Calculated properties

crystal, symmetry, system, measured, method, remark, result
monoclinic Mg2ZnS3, Cc, -, -, DFT (r2SCAN), -, computed band gap 3.60 eV
rhombohedral La2Y, R-3m, -, -, DFT (r2SCAN), -, "bare plasma frequency ω_pl 3.18 eV; Fermi velocity v_F (rms) 3.44 ×10⁵ m/s; ρ·λ 18.1 ×10⁻¹⁶ Ω m²; smallest intraband plasma frequency 3.10 eV; ω_p,max 3.35 eV; ρ × λ (best axis) 17.0 ×10⁻¹⁶ Ω m²"
tetragonal TaMoCo5Ru, P4/mmm, -, -, DFT (PBEsol), -, electronic density of states near the Fermi level (within about 0.2 eV) 0.923 states/eV per atom; shear modulus (VRH average) 159.5 GPa; aggregate Young's modulus Y (VRH) 403.8 GPa; single-crystal elastic constant C11 436.7 GPa; single-crystal elastic constant C12 232.2 GPa; single-crystal elastic constant C13 201.4 GPa
triclinic C7H12ClO6P, P-1, -, -, r²SCAN+rVV10, -, 2p orbital population per C atom (occupied states) 2.7; mean energy of the filled carbon 2p states measured from the valence band edge -5.12 eV; 1s orbital population per H atom (occupied states) 0.6; mean energy of the filled hydrogen 1s states measured from the valence band edge -5.28 eV; 3p orbital population per P atom (occupied states) 1.9; mean energy of the filled phosphorus 3p states measured from the valence band edge -5.21 eV
rhombohedral K3TaSeTe3, R3m, -, -, DFT (r2SCAN), -, single-crystal elastic constant C44 5.70 GPa
TaPd2Zn, P4/mmm, "(110) surface, 6.0 Å film", -, r²SCAN+SOC, -, electronic density of states near the Fermi level (within about 0.2 eV) 0.604 states/eV per atom
orthorhombic HfO2, Pbcn, -, "HfO2 (monoclinic, P21/c): smallest direct gap 5.61 eV (powder, 300 K, diffuse reflectance)", DD-RSH-CAM, -, computed E_g (direct) 7.563 eV
Ni33.3Zr66.7 metallic glass, -, -, -, DFT (r2SCAN), a learned potential made the glass; this method failed its lab check, κ_total(600 K) 9.72 W/(m K)
GaAl3N2Sb2, Cmm2, -, -, DFT-LDA, -, electronic density of states near the Fermi level (within about 0.2 eV) 0.221 states/eV per atom
orthorhombic GaAl14Si, Amm2, -, -, DFT (r2SCAN), -, ΔH_f 0.07 eV atom⁻¹
CoNi3, I4/mmm, -, "Co0.25Ni0.75 (alloy, Fm-3m): saturation moment per atom 0.89 μB", DFT (r2SCAN), -, net magnetic moment μ 0.99 Bohr magnetons per atom
trigonal SrAs2O6, P-31m, "point defect Si_As, in the growth environment that most promotes this defect", -, r²SCAN with HSE06 band edges, -, E_form (E_F at midgap) 1.29 eV
tetragonal NbGe2, I4/mmm, -, -, DFT (r2SCAN), -, net magnetic moment μ 0.00 Bohr magnetons per atom
Tl3LaTm2Se6, C2/m, -, -, r²SCAN+rVV10, 4f levels left out, energy above the convex hull 8 meV per atom; density 7.46 g/cc; ΔH_f (incl. SOC) -1.572 eV atom⁻¹
Sr2Bi2O2S3, C2/m, "Sn on Bi's site, in the growth that favours it most", -, r²SCAN with HSE06 band edges, -, E_form (E_F at midgap) 0.91 eV
ZrS2, -, 2D sheet, -, hybrid DFT (HSE06), -, electron affinity (EA) 4.98 eV
hexagonal Hf2GaC, P63/mmc, -, -, DFT (r2SCAN), -, volume 16.2 A^3/atom
F-43m CuI(110)/I-42d ZnSnAs2(110) heterojunction, -, -, -, hybrid DFT (HSE06), not checked against measurements, hole barrier from CuI into ZnSnAs2 -0.25 eV; electron barrier from ZnSnAs2 into CuI 1.63 eV
monoclinic Ba2Ir3O8, C2/m, -, -, DFT (r2SCAN), -, bulk modulus B_0 121 GPa
cubic Mg6HfO8, Fm-3m, n-type carriers, -, r²SCAN + SOC, -, peak relaxation-time-normalized power factor at 300 K 2.6 ×10¹⁰ W/(m K² s); peak relaxation-time-normalized power factor at 600 K 7.0 ×10¹⁰ W/(m K² s); peak relaxation-time-normalized power factor at 900 K 13 ×10¹⁰ W/(m K² s)
rhombohedral RbPb2PuO6, R3, -, -, DFT (r2SCAN), -, nearest-neighbour Pu–O distance 2.01 Å; nearest-neighbour Pb–O distance 2.40 Å; nearest-neighbour Rb–O distance 2.72 Å
orthorhombic Mg5Au6, Immm, -, -, DFT (r2SCAN), -, volume 18.1 A^3/atom
tetragonal Na2BiSbSe4, I-4m2, -, -, r²SCAN+rVV10, -, 4p orbital population per Se atom (occupied states) 4.8; mean energy of the filled selenium 4p states measured from the valence band edge -2.44 eV
La15GdO24, C2, -, -, r²SCAN and HSE06, -, wavenumber of the most intense infrared band 285 cm^-1; integrated IR intensity (strongest peak) 5123 km/mol; total infrared intensity 36536 km/mol; highest longitudinal-optic (LO) polar mode frequency 555 cm^-1
Cs2RbLaF6, P21/c, -, -, DFT (r2SCAN), -, second-order elastic constant C11 39.1 GPa; second-order elastic constant C12 26.6 GPa; second-order elastic constant C13 21.2 GPa; second-order elastic constant C22 41.1 GPa; second-order elastic constant C23 17.9 GPa; second-order elastic constant C33 43.9 GPa
orthorhombic VMo5, Cmmm, -, -, DFT (r2SCAN), -, second-order elastic constant C11 411 GPa; second-order elastic constant C12 155 GPa; second-order elastic constant C13 218 GPa; second-order elastic constant C22 478 GPa; second-order elastic constant C23 155 GPa; second-order elastic constant C33 409 GPa
rhombohedral Fe6CoRu, R-3m, -, -, DFT (r2SCAN), -, width of the photon-energy range with hyperbolic dispersion 0.00 eV; average interband dielectric loss factor ε″ over the 800–2500 nm band 59
monoclinic Ni3V(PO4)4, Pm, -, -, r²SCAN+U, -, electric field gradient (EFG) V_zz at vanadium nuclei 6.95 ×10²¹ V/m²; vanadium electric field gradient (EFG) asymmetry parameter 0.80; magnitude of e²qQ/h at the V site 8.74 MHz; highest NQR transition frequency for V 1.75 MHz
orthorhombic La2YRhPd2Sn3 (010) surface, Amm2, 6.5 Å thick layer, -, DFT (r2SCAN), -, surface energy σ 1.15 J/m^2
a-Si0.59Ta0.41O2.205, -, -, -, DFT (r2SCAN), a learned potential made the glass, computed band gap (tail states included) 4.022 eV
rhombohedral Pd4Pt, R-3m, -, -, DFT (r2SCAN), -, mean local plus induced spin moment per Pt atom 0.37 μB
cotunnite-type SnCl2, Pnma, -, -, r²SCAN+rVV10, -, F_vib including zero-point energy at 50 K 21 meV per atom; F_vib including zero-point energy at 100 K 14 meV per atom; F_vib including zero-point energy at 200 K -14 meV per atom; F_vib including zero-point energy at 298 K -54 meV per atom; F_vib including zero-point energy at 600 K -219 meV per atom; F_vib including zero-point energy at 1000 K -497 meV per atom